Computed values

Task: estimate the HSE06+BSE result for SbCl3 [Ama2].
Answer: binding energy of the lowest direct exciton 0.671 eV, energy of the lowest bright exciton 3.362 eV and refractive index at 589 nm with excitons 2.278

Task: estimate the HSE06+BSE result for Mg₂HfO₄ [C2/m, #12].
Answer: binding energy of the lowest direct exciton 0.589 eV, energy of the lowest bright exciton 4.926 eV and refractive index at 589 nm with excitons 1.896

In experiments on YVO4 (tetragonal, I41/amd) at ambient pressure, the refractive index is 2.1 (single crystal, average index).
Task: estimate the HSE06+BSE result for wakefieldite (YVO₄) (P = 1.5 GPa).
Answer: binding energy of the lowest direct exciton 1.056 eV, energy of the lowest bright exciton 3.954 eV and refractive index at 589 nm with excitons 2.122

Task: estimate the HSE06+BSE result for BaZrAs₂O₈ [P-3m1, #164].
Answer: binding energy of the lowest direct exciton 0.813 eV, energy of the lowest bright exciton 4.935 eV and refractive index at 589 nm with excitons 1.876

Task: estimate the HSE06+BSE result for Rb₂YScS₄ [P-3m1, #164].
Answer: binding energy of the lowest direct exciton 0.712 eV, energy of the lowest bright exciton 2.866 eV and refractive index at 589 nm with excitons 2.507

In experiments on SiO2 (tridymite), the refractive index is 1.47 (average). In experiments on SiO2 (α-quartz, P3121), the exciton binding energy is 0.6 eV (single crystal, approximate, absorption edge minus first exciton peak).
Task: estimate the HSE06+BSE result for orthorhombic tridymite (SiO₂) [C222₁, #20].
Answer: binding energy of the lowest direct exciton 1.346 eV and refractive index at 589 nm with excitons 1.550

In experiments on BaZnF4 (Cmc21), the refractive index is 1.498 (single crystal, least principal value, along b axis (A21am setting)).
Q: What does HSE06+BSE give for BaZnF₄ [Cmcm, #63]?
A: The binding energy of the lowest direct exciton is 1.162 eV and the refractive index at 589 nm with excitons is 1.593.

Q: What does HSE06+BSE give for Rb₂LiInBr₂Cl₄ [P-1, #2]?
A: The binding energy of the lowest direct exciton is 1.386 eV, the energy of the lowest bright exciton is 3.291 eV and the refractive index at 589 nm with excitons is 1.857.

Q: What does HSE06+BSE give for C6H12N2O4 [P-1] (at 1 GPa)?
A: The binding energy of the lowest direct exciton is 2.639 eV and the energy of the lowest bright exciton is 4.095 eV.

Q: What does HSE06+BSE give for HCl [Pnma, #62] (P = 1.5 GPa)?
A: The binding energy of the lowest direct exciton is 1.296 eV, the energy of the lowest bright exciton is 6.644 eV and the refractive index at 589 nm with excitons is 1.803.

In the lab, Mg2GeO4 (Fd-3m) shows a refractive index of 1.769 (powder, at 589 nm, grain immersion in white light).
Task: estimate the HSE06+BSE result for Mg₂GeO₄ [P-3m1, #164].
Answer: binding energy of the lowest direct exciton 0.705 eV and refractive index at 589 nm with excitons 1.817

Task: estimate the HSE06+BSE result for a two-dimensional crystal of GeSe [R-3m, #166] (2-layer-thick film).
Answer: binding energy of the lowest direct exciton 0.354 eV and energy of the lowest bright exciton 1.119 eV